Computed values

TaNb4C4 in I4/m by r2SCAN -> bulk modulus B0 262 GPa
TiTaTc2 in Fm-3m by r2SCAN -> bulk modulus B0 244 GPa
C14H14O2S in Pc by r2SCAN+rVV10 -> bulk modulus B0 11 GPa
Rb3La3PaSe8 in R-3m by r2SCAN+rVV10 -> bulk modulus B0 31 GPa
Ba3WO6 in C2/m by r2SCAN -> bulk modulus B0 101 GPa
Pd4GaAl3 in R-3m by r2SCAN -> bulk modulus B0 170 GPa
ScMgAu2Zn2 in P-3m1 by r2SCAN -> bulk modulus B0 96 GPa
crocoite (PbCrO4) by revPBE (remark: it relaxed far from the starting structure) -> bulk modulus B0 19 GPa; vs experiment: bulk modulus = 57 GPa (powder, 295 K, X-ray diffraction in a diamond cell)
Heusler Co2ZrAl by r2SCAN -> bulk modulus B0 150 GPa
Rh3In2Sn2 in R-3m by r2SCAN -> bulk modulus B0 135 GPa
AuNi4In in Cmmm by PBEsol -> bulk modulus B0 184 GPa
TaVRh2 in P4/mmm by r2SCAN -> bulk modulus B0 234 GPa
Mg3CoMn6O16 in P3m1 by SevenNet-l3i5 (machine-learned potential) (remark: not the ground state) -> bulk modulus B0 134 GPa
Hf4NbC4 in I4/m by PET-MAD-S 1.6 (machine-learned potential) -> bulk modulus B0 189 GPa
Zr8SnSi7 in P-1 by r2SCAN -> bulk modulus B0 141 GPa
beta-BaMo2TeO9 by r2SCAN -> bulk modulus B0 57 GPa
MgAg2Zn in I-4m2 by r2SCAN -> bulk modulus B0 86 GPa
AuAg in I4_1/amd, Fddd symmetry before relaxation by PET-OMat-S (machine-learned potential) -> bulk modulus B0 111 GPa
CoNiSi4 in R-3m by r2SCAN -> bulk modulus B0 188 GPa
Ge4Re3Te3 in Im-3m by r2SCAN+rVV10 -> bulk modulus B0 145 GPa
Ta6C2N in P312 by r2SCAN -> bulk modulus B0 290 GPa
Ca2TiReO6 in P21/c by r2SCAN -> bulk modulus B0 194 GPa
Na5WSbSe8 in Pnc2 by r2SCAN+rVV10 -> bulk modulus B0 20 GPa
Ba5(BO3)3Br in P2_1 by r2SCAN+rVV10 -> bulk modulus B0 61 GPa